Compound	Space group	Case	Method	Remark	Electron effective mass [electron masses]	measured
O3-NaScO<sub>2</sub>	-	-	DFT (PBEsol)	-	1.11	-
rock-salt CaSe	Fm-3m	+2.25% uniaxial strain along [001], other dimensions held	optB88-vdW	doubtful	0.40	-
rock-salt calcia	Fm-3m	-	DFT-LDA	-	0.55	CaO (phase not stated): electron mass = 0.68 m_e (700 to 800 K, polaron, Hall mobility)
strontium lutetium scandium oxide SrLuScO<sub>4</sub>	Cmc2<sub>1</sub>	-	r2SCAN meta-GGA	-	0.75	-
zinc-blende ZnSe	F-43m	+2% uniaxial strain parallel to [001]	DFT (PBEsol)	-	0.09	unstrained ZnSe (F-43m): electron mass = 0.13 m_e
Ba<sub>3</sub>Al<sub>3</sub>Si<sub>2</sub>GeH<sub>3</sub>	R3	-	DFT (PBE)	-	0.26	-
cesium platinum carbide Cs<sub>2</sub>PtC<sub>2</sub>	P-3m1	-	r2SCAN meta-GGA	-	0.33	-
NaLi<sub>2</sub>Bi intermetallic	Fm-3m	cell parameters taken from NaLi<sub>2</sub>Sb	DFT (PBEsol)	-	0.25	-
α-B	R-3m	-3% biaxial strain in the (0001) plane	optB86b-vdW	doubtful	0.99	unstrained B (β-rhombohedral, R-3m): electron mass = 4.5 m_e
2H-SnS2	P-3m1	-3% biaxial strain in the (0001) plane	r²SCAN+D3(BJ)	-	0.42	-
Bi2CdS4	C2/m	-	r²SCAN+D4	-	0.32	-
B3 aluminium arsenide	-	-	PBE+D3	doubtful	0.32	electron mass = 0.71 m_e (zinc blende, density-of-states)
zinc germanium dinitride	Pna2<sub>1</sub>	cell parameters taken from ZnSiN<sub>2</sub>	rSCAN	-	0.23	-
rock-salt SrO	Fm-3m	-1% biaxial strain in the (111) plane	DFT (PBEsol)	-	0.49	unstrained SrO (Fm-3m): electron mass = 0.77 m_e (polaron, Hall mobility)
ferrous selenide	P4/nmm	-	r2SCAN meta-GGA	-	2.68	-
cubic perovskite MgRbF<sub>3</sub>	Pm-3m	-	WC	-	0.47	-